TiRh2In [No. 225] | DFT-PBEsol | calculated E_gap: 0.00 eV
K2AuAs [No. 63] | DFT-HSE06 | calculated E_gap: 1.53 eV
Rb3CuSi4 [No. 59] | r2SCAN+rVV10 | calculated E_gap: 1.14 eV
zinc blende aluminum phosphide | GW (G0W0 from PBE) | calculated E_gap: 2.24 eV; vs observed: band gap = 2.45 eV (300 K, indirect absorption edge)
AlSb (aluminum antimonide) [No. 216], (110) facet, 13.1 Å slab | DFT-PBE | calculated E_gap: 0.62 eV; vs observed: bulk AlSb (F-43m): band gap = 1.6 eV
zinc blende boron nitride, +3% [110] uniaxial strain, lateral dimensions fixed | DFT-PBE | calculated E_gap: 4.12 eV; vs observed: unstrained BN (cubic, F-43m): band gap = 6.0 eV
K3Sb4O10(BO3) [No. 2] | DFT-HSE06 | calculated E_gap: 3.97 eV
rock-salt CaO [Fm-3m], +3% uniaxial strain along [001], other dimensions held | HSE06@PBE | calculated E_gap: 5.57 eV; vs observed: unstrained CaO (Fm-3m): band gap = 6.9 eV (direct, optical)
half-Heusler NbFeBi | GW (G0W0 from PBE) | calculated E_gap: 0.44 eV
SrIBr (strontium bromide iodide) [No. 156] | DFT-HSE06 | calculated E_gap: 5.13 eV; vs observed: SrIBr (Pnma): optical gap = 5.7 eV (78 K)
perovskite gadolinium manganite | r2SCAN+U+rVV10 | calculated E_gap: 0.40 eV; vs observed: band gap = 1.2 eV (UV-visible absorption)
Tl2IBr [R-3m] | DD-r2SCANH with spin-orbit coupling | calculated E_gap: 2.89 eV
CaZn2N2 [No. 164] | r2SCANh | calculated E_gap: 1.93 eV; vs observed: band gap = 1.92 eV (trigonal, isostructural to CaMg2N2, ceramic, 300 K, photoluminescence)
AgBr (silver bromide) [No. 225], constrained to the AgCl lattice | GFN1-xTB (tight binding) | calculated E_gap: 1.64 eV; vs observed: unstrained AgBr (Fm-3m): band gap = 2.5 eV (powder, UV-vis diffuse reflectance)
RbTlS [No. 156] | DFT-HSE06 | calculated E_gap: 2.21 eV
BeThN2 [No. 36] | DFT-HSE06 | calculated E_gap: 2.11 eV
TlSe-type thallium indium ditelluride | WC (remark: doubtful: the gap is so narrow that the bands may be crossed or inverted) | calculated E_gap: 0.14 eV; vs observed: band gap = 0.86 eV (indirect)
BaHgTe2 [C2/m] | r2SCAN+rVV10 | calculated E_gap: 1.43 eV
rock salt lead selenide [No. 225], +3.6% [001] uniaxial strain, lateral dimensions fixed | GW (G0W0 from PBEsol) | calculated E_gap: 0.68 eV; vs observed: unstrained PbSe (Fm-3m): band gap = 0.28 eV (300 K, direct)
Tl2Cu3O4 [No. 12] | DFT-HSE06 | calculated E_gap: 2.01 eV
Li8SiO6 (octalithium silicate) [No. 8] | DFT-HSE06 | calculated E_gap: 6.27 eV
SrGaSnH [P3m1] | LAK | calculated E_gap: 0.78 eV
Be2HfN2 [No. 194] | DFT-r2SCAN | calculated E_gap: 1.01 eV
VPt2Zn [No. 123] | DFT-r2SCAN | calculated E_gap: 0.00 eV